Computed values

CuCrO2 [R-3m] was studied in r2SCAN+rVV10, where its largest local moment equals 2.39 μB, its μ_0M_s equals 0.00 T and its ferromagnetic stabilization energy relative to the lowest competing magnetic order equals -22 meV per magnetic atom. In experiments on it, the ordered moment is 2.8 μB (for Cr, give or take 0.2, the largest moment of an elliptical helix, at 5 K, by neutron diffraction, on a single crystal).
Within GGA-PBE, hexagonal NbFe3B2 [P6/mmm] is found to have a largest local moment of 0.92 μB and a μ_0M_s of 0.52 T.
Within r2SCAN+U, rhombohedral Ba2FeTiO6 [R-3m] is found to have a largest local moment of 4.04 μB, a μ_0M_s of 0.00 T and a ferromagnetic stabilization energy relative to the lowest competing magnetic order of -6 meV per magnetic atom.
Within r2SCAN+U, Co(BF4)F3 [Cmm2] is found to have a largest local moment of 3.19 μB, a μ_0M_s of 0.00 T and a ferromagnetic stabilization energy relative to the lowest competing magnetic order of -8 meV per magnetic atom.